Simulation summary

1. Sc-Pb compound Sc3Pb (P6_3/mmc, #194): PBEsol (remark: without LO-TO splitting) maximum zone-center phonon frequency (no LO-TO splitting) 239 cm⁻¹
2. Ge1 Si1 (P-6m2, #187): GFN1-xTB (tight binding) (remark: without LO-TO splitting) maximum zone-center phonon frequency (no LO-TO splitting) 371 cm⁻¹ [experimental value: Si0.5Ge0.5 (diamond-type random alloy, Fd-3m): highest zone-centre phonon 490 cm⁻¹ (film, 300 K, Raman scattering)]
3. mercury lead telluride Hg3PbTe4 (P-43m, #215): r2SCAN (remark: without LO-TO splitting) maximum zone-center phonon frequency (no LO-TO splitting) 118 cm⁻¹
4. cesium sodium zinc phosphide CsNaZn2P2 (P4mm, #99): PBEsol (remark: without LO-TO splitting) maximum zone-center phonon frequency (no LO-TO splitting) 298 cm⁻¹
5. pyrochlore europium stannate: r2SCAN (remark: without LO-TO splitting) maximum zone-center phonon frequency (no LO-TO splitting) 723 cm⁻¹
6. α-Li2MnSnS4: r2SCAN (remark: without LO-TO splitting) maximum zone-center phonon frequency (no LO-TO splitting) 400 cm⁻¹
7. lithium potassium aluminum sulfide LiKAl2S4 (I-4, #82): PBEsol (remark: without LO-TO splitting) maximum zone-center phonon frequency (no LO-TO splitting) 445 cm⁻¹
8. Ag1 C1 O3 (C2/c, #15): r2SCAN (remark: without LO-TO splitting) maximum zone-center phonon frequency (no LO-TO splitting) 1444 cm⁻¹
9. TiIr2Al (Fm-3m): r2SCAN (remark: without LO-TO splitting) maximum zone-center phonon frequency (no LO-TO splitting) 313 cm⁻¹
10. Zn5S2Se2Te (R3m), +1.5% biaxial strain in the (10-10) plane: Stillinger-Weber (force field) (remark: without LO-TO splitting) maximum zone-center phonon frequency (no LO-TO splitting) 425 cm⁻¹
11. Hf-V-Rh compound Hf3VRh4 (I4/mmm, #139): PBEsol (remark: without LO-TO splitting) maximum zone-center phonon frequency (no LO-TO splitting) 202 cm⁻¹
12. C4H8Cl2CoO2 (C2/c, #15): r2SCAN+rVV10 (remark: without LO-TO splitting) maximum zone-center phonon frequency (no LO-TO splitting) 3129 cm⁻¹
13. Be1 H1 Sb1 Sr1 (P3m1, #156), under uniaxial strain of +3% in the [0001] direction, other dimensions fixed: LDA (remark: without LO-TO splitting) maximum zone-center phonon frequency (no LO-TO splitting) 1461 cm⁻¹
14. La3As2Te (Immm): SevenNet-0 (machine-learned potential) (remark: without LO-TO splitting) maximum zone-center phonon frequency (no LO-TO splitting) 151 cm⁻¹
15. Co2 Ge1 La2 Si1 (P4mm, #99): HSE06 (remark: doubtful: it relaxed to a cell whose proportions differ from the given one's by over 8%; without LO-TO splitting) maximum zone-center phonon frequency (no LO-TO splitting) 267 cm⁻¹
16. BeCd2S2Se (Imm2): PET-OMAD-S (machine-learned potential) (remark: without LO-TO splitting) maximum zone-center phonon frequency (no LO-TO splitting) 502 cm⁻¹
17. iron copper phosphide FeCuP (P4/nmm, #129): PBEsol (remark: without LO-TO splitting) maximum zone-center phonon frequency (no LO-TO splitting) 433 cm⁻¹
18. I1 Mg1 O6 Tl1 (P312, #149), under 4 GPa: MACE-MPA-0 (machine-learned potential) (remark: without LO-TO splitting) maximum zone-center phonon frequency (no LO-TO splitting) 656 cm⁻¹
19. Al1 As1 H1 Na1 (P6_3mc, #186), under 6 GPa: PBEsol (remark: without LO-TO splitting) maximum zone-center phonon frequency (no LO-TO splitting) 1702 cm⁻¹
20. Sc2PdGa3 (P3m1): r2SCAN (remark: without LO-TO splitting) maximum zone-center phonon frequency (no LO-TO splitting) 238 cm⁻¹
21. As1 S3 Zn1 (C2/m, #12), (001)-plane biaxial strain: +0.5%: rVV10 (remark: without LO-TO splitting) maximum zone-center phonon frequency (no LO-TO splitting) 380 cm⁻¹
22. lanthanum tantalum nitride LaTaN3 (Cm, #8): r2SCAN (remark: without LO-TO splitting) maximum zone-center phonon frequency (no LO-TO splitting) 858 cm⁻¹
23. As2 Ga2 Se3 Te3 (P2/m, #10): rVV10 (remark: without LO-TO splitting) maximum zone-center phonon frequency (no LO-TO splitting) 204 cm⁻¹
24. Bi2 O1 S2 (Ibam, #72), under +3% shear between [100] and [001]: PBEsol (remark: without LO-TO splitting) maximum zone-center phonon frequency (no LO-TO splitting) 441 cm⁻¹